Simulation summary

compound, symmetry, system, theory, remark, result, experiment
Sr2Cu2CoO2S2, "I4/mmm, #139", -, r2SCAN, "In frozen waves, with the same functional and other k-points, the mode nearest to the one at 323 cm⁻¹ lies at 338, so that frequency is doubtful", percent expansion of the a axis for 1% volume expansion 0.21; percent change in lattice parameter c per 1% change in volume 0.58, -
NbW3Se7Te, "P3m1, #156", "V_Se⁰ (site 3 of 7), supercell size: 48 atoms", r2SCAN+rVV10, -, mean radial displacement of the defect's first coordination shell (positive outward) -0.071 Å; greatest distance moved by any host atom 0.079 Å, -
AgBr2Cl5, "P1, #1", -, r2SCAN+rVV10, -, electron effective mass m* 0.93 m_e, -
BaPtCm2O5, "P4/mbm, #127", -, HSE06, -, theoretical direct gap E_g^dir 3.94 eV; theoretical fundamental gap including spin–orbit effects 3.60 eV, -
cubic calcium stannate, -, -, PET-OMat-S+D3(BJ) (machine-learned potential), -, atomic volume 13.2 Å3/atom, volume 10.97 Å³/atom (diffraction)
Pd2In2O7 pyrochlore, -, for T = 600 K, r2SCAN, -, wavenumber below which vibrational modes carry 50% of the heat current 56 cm⁻¹; wavenumber below which vibrational modes carry 90% of the heat current 195 cm⁻¹, -
YBi2O4I, "P4/mmm, #123", for T = 600 K, r2SCAN, -, cubic anharmonicity of the forces at classical thermal amplitudes as a percentage of the harmonic term 22; Γ_4ph as a percentage of Γ_total for heat-carrying phonons 19; percentage contribution of tunneling to thermal conductivity 11, -
Ti2Ta2GeSi, P4mm, -, HSE06, doubtful: it includes the strain energy of another functional's geometry, E_form -0.57 eV atom⁻¹, -
Tl2MnZr2Se6, C2/m, -, r2SCAN+rVV10, -, maximum integrated spin magnetization within an atomic sphere 4.38 μ_B, -
V2Co2GaSb, "I-42d, #122", -, r2SCAN with spin–orbit coupling, -, r2SCAN band gap with spin-orbit coupling 0.72 eV, -
CuScSeS, "C2/m, #12", -, HSE06 with spin–orbit coupling, -, Seebeck coefficient at zero doping and 900 K with 1/τ(E) ∝ DOS(E) 751 μV K⁻¹, -
C4H4BrN2O3Rb, P21/c, -, r2SCAN+rVV10, -, C11 40.1 GPa; C12 16.5 GPa; C13 9.5 GPa; C22 35.7 GPa; C23 11.0 GPa; C33 17.7 GPa, -